Band gap, by material and method

open-framework Si (Si24) (Cmcm). Calculations give 0.51 eV with PBE, 0.70 eV with r2SCAN and 1.04 eV with HSE06. In the lab it is 1.3 eV (open-framework Si24, quasidirect) and 1.29 eV (powder, optical absorption edge).

CaZnOS (P63mc). Calculations give 4.04 eV with HSE06, 2.75 eV with PBEsol and 4.66 eV with PBE0. Measurements give 3.7 eV (experimental value quoted from Sambrook et al. 2007), 4.5 eV (optical gap, the peak of the host exciton's band, not its onset, at 10 K, by luminescence excitation spectroscopy, on a powder) and 4.27 eV (powder, diffuse reflectance).

Sr2YNbO6 (P21/c). Calculations give 3.35 eV with PBE, 3.41 eV with LDA and 5.70 eV with PBE0. Experiment gives 3.9 eV (powder, diffuse reflectance).

ThCr2Si2-type ErFe2Ge2. Calculations give 0.00 eV with HSE06, 0.00 eV with r2SCAN and 0.00 eV with PBEsol. Measurements give 0 eV (metallic, no gap).

α-Dy2S3. Calculations give 0.91 eV with r²SCAN+U, with Dy³⁺ and U = 5 eV, on the r²SCAN structure. Experiment gives 1.77 eV (orthorhombic).

Sr3Ge2O4Se3 (R3m). Calculations give 3.43 eV with HSE06 and 2.83 eV with r²SCAN+rVV10. Experiment gives 2.96 eV (trigonal).

Rb2SnCl6 (Fm-3m). Calculations give 3.79 eV with HSE06, 2.89 eV with r2SCAN and 2.15 eV with LDA. Measurements give 4.42 eV (optical gap, powder, diffuse reflectance).